monoclinic HfO2 (P21/c), Ba on Hf's site next to In on Hf's site / PBE0 (remark: the host may rearrange around Ba_Hf–In_Hf(0); the host may rearrange around Ba_Hf–In_Hf(-1)) / transition level above valence band (0/-1): 1.21 eV
zinc oxide (11-20) [P6_3mc]/barium peroxide (001) [I4/mmm] / r2SCAN+rVV10 with HSE06 band edges / valence offset (film less substrate): 0.14 eV / conduction offset (film less substrate): -1.19 eV
Zn2SiO4 (I-42m) / HSE (remark: doubtful: it includes the strain energy of another functional's geometry) / formation energy: -2.18 eV per atom [expt.: Zn2SiO4 (willemite, R-3): formation enthalpy -1584 kJ/mol (298 K)]
ordered Hg0.25Zn0.75O (Pmn2_1), conduction electrons / HSE06 with spin–orbit coupling / Seebeck coefficient at 900 K (doping 1e+18 per cm³): -430 μV/K / Seebeck coefficient at 900 K (doping 1e+19 per cm³): -238 μV/K / Seebeck coefficient at 900 K (doping 1e+20 per cm³): -90 μV/K
LiGaGeO4 (R-3), at 600 K / r²SCAN / frequency below which heat is carried (50%): 49 cm-1 / frequency below which heat is carried (90%): 134 cm-1
RbY2Cu3S5 (Cmcm) / r2SCAN shifted to the HSE06 gap / calculated onset above band gap: 0.30 eV / onset of direct absorption at 10 per μm: 3.06 eV / direct absorption at 589 nm: 0.00 per μm / efficiency of an ideal solar cell 0.5 μm thick by direct absorption: 8.4 %
Nb2SnC MAX phase (P63/mmc) / PET-OMAD, Reuss's bound at 300 K, on a structure that the potential relaxed and DFT didn't / bulk modulus: 152 GPa [expt.: bulk modulus 180 GPa (211 MAX phase, hexagonal, powder, 300 K, high-pressure synchrotron XRD in DAC)]
lead sulfide (100) [Fm-3m] grown on lanthanum fluorosulfide (001) [P4/nmm] / r2SCAN+rVV10 / work of separation: 0.961 J/m² / shortest distance across: 2.74 Å / interface dipole: -1.08 eV
EuCoSiN (P4/nmm) / r²SCAN / electrons per atom (filled shells, Si 3p): 2.4 / band centre from the Fermi level (filled shells, Si 3p): -3.86 eV / electrons per atom (filled shells, N 2p): 4.1 / band centre from the Fermi level (filled shells, N 2p): -3.38 eV
Hf2Ni2P3 (C2/m) / r²SCAN / electrons per atom (filled shells, Hf 5d): 3.2 / band centre from the Fermi level (filled shells, Hf 5d): -3.56 eV / electrons per atom (filled shells, Ni 3d): 8.9 / band centre from the Fermi level (filled shells, Ni 3d): -2.56 eV / electrons per atom (filled shells, P 3p): 3.8 / band centre from the Fermi level (filled shells, P 3p): -4.66 eV
Nd3BeCrS7 (P6_3), at 300 K / r²SCAN / lattice thermal conductivity (a): 1.9 W/(m K) / lattice thermal conductivity (b): 1.9 W/(m K) / lattice thermal conductivity (c): 3.9 W/(m K)
bismuth nickel manganese oxide (Bi2NiMnO6) (C2/c) / r2SCAN+U / quadrupole coupling size (Ni): 3.72 MHz / highest NQR line (Ni): 1.87 MHz / field gradient Vzz (Mn): -1.89 ×10²¹ V/m² / field gradient's asymmetry (Mn): 0.63 / quadrupole coupling size (Mn): 15.1 MHz / highest NQR line (Mn): 4.25 MHz
YPdCd4 (F-43m) / r2SCAN+SOC / density of states within about 0.2 eV of the Fermi level: 0.619 states/eV per atom
MnPt15Cu4 (P4/mmm) / r²SCAN / states at the Fermi level: 0.76 per eV per atom
LaZr2Ir2 (I4/mmm) / r²SCAN / elastic constant (C11): 187 GPa / elastic constant (C12): 106 GPa / elastic constant (C13): 106 GPa / elastic constant (C33): 176 GPa / elastic constant (C44): 20.9 GPa / elastic constant (C66): 52.0 GPa
CrTeBr (P3m1) / r2SCAN+rVV10 / bulk over shear modulus: 1.72 / longitudinal sound speed: 2.94 km/s / transverse sound speed: 1.68 km/s / mean sound speed: 1.87 km/s / Debye temperature: 186 K / minimum lattice thermal conductivity: 0.39 W/(m K)